Simulation summary

When GeLaNiSi2 in I4mm, no. 107 is calculated with r²SCAN, the volume is 17.6 Å^3/atom.
When Cu4Ga2Sr3 in C2/m, no. 12 is calculated with r²SCAN, the imaginary part of the interband dielectric function at 3 eV is 4.6 and the imaginary part of the interband dielectric function at 5 eV is 4.9.
We ran r²SCAN on the 193Ir Mössbauer spectrum of CrRu2Ir in P4/mmm and found that its Ir IS vs. Ir metal is 1.30 mm/s.
We ran r²SCAN+U+rVV10 on I6MnSn2 in P-31m, no. 162 and found that its electron effective mass in the ab plane is 0.36 mₑ and its electron m* (∥ c) is 1.6 mₑ.
We ran sX-LDA on scheelite-type O4VY and found that its computed VBM–CBM gap is 4.50 eV. Measurements on O4VY (zircon, I41/amd) find a band gap of 3.8 eV (single crystal, optical absorption and reflectance).
When CsGaS3Yb in Cmcm, no. 63 is calculated with r²SCAN+rVV10, the volume is 27.3 Å^3/atom.
When Cr2N4TaW in P3m1, no. 156 is calculated with PBEsol+DMFT, the largest lasting magnetic moment of any d shell in the paramagnetic regime is 0.602 μ_B, the max. d-shell μ_inst is 2.033 μ_B and the mass enhancement m*/m is 1.341.
When Cu2GeS2Se2Zn in Fmm2, no. 42 is calculated with r²SCAN, the piezoelectric stress coefficient e_33 maximized over crystal orientation is 0.13 C m⁻², the maximum longitudinal piezoelectric coefficient d_33* is 1.0 pC/N, the largest shear piezoelectric strain coefficient is 1.2 pC/N, the abs(d_h) is 1.4 pC/N, the maximum longitudinal piezoelectric voltage coefficient is 9.9 mV m/N and the (k_t²)_max is 0.2 %.
When amorphous Ge37Sb24S39 is calculated with r²SCAN+rVV10 (remark: a learned potential made the glass), the ρ is 4.365 g/cm^3, the Young's modulus E is 33.959 GPa, the mean coordination number is 3.007, the mean bond length ⟨d⟩ is 2.483 angstrom and the formation energy is -0.090 eV atom⁻¹.
When amorphous Sn42Zn27Al25Ga6 oxide is calculated with r²SCAN+rVV10 (remark: a learned potential made the glass; this method failed its lab check; its conductivities tend to be low), the Allen-Feldman thermal conductivity at room temperature is 0.809 W/(m·K) and the thermal diffusivity at room temperature is 0.320 mm²/s.
We ran HSE on ZnMn2O4 in I41/amd and found that its computed smallest valence-to-conduction band separation at the same k-point is 3.02 eV. When it is measured, the band gap is 1.7 eV (spinel, p-type).
We ran PET-OMAD-S (machine-learned potential) on Si6TiVZr in Cm, no. 8 (remark: doubtful: it relaxed to a cell whose proportions differ from the given one's by over 8%) and found that its lowest Γ-point phonon frequency excluding acoustic modes (imaginary reported as negative) is 89.99 cm⁻¹.
We ran PBEsol+DMFT on GaO4V in Pnc2, no. 30 and found that its largest lasting magnetic moment of any d shell in the paramagnetic regime is 0.000 μ_B and its max. d-shell μ_inst is 1.454 μ_B.
We ran r²SCAN on AlN2Ti in Pmmn, no. 59 and found that its mass density is 4.065 g/cm^3 and its mean nearest-neighbour distance is 1.933 angstrom.
We ran r²SCAN+U shifted to the HSE06 gap on MnAlW2O8 in P-1 and found that its computed E_onset − E_g is 0.30 eV, its energy at which direct absorption first reaches 10 per micrometre is 2.22 eV, its absorption coefficient at 589 nm from direct transitions is 8.2 per μm and its theoretical maximum power conversion efficiency of a 0.5 μm thick solar cell from direct absorption is 24.3 %.
We ran r²SCAN on amorphous Al0.6P0.4O1.9 on GaN (remark: a learned potential made the glass) and found that its gate insulator density ρ_ins is 2.28 g/cm^3 and its high-frequency dielectric constant of the insulator is 2.17.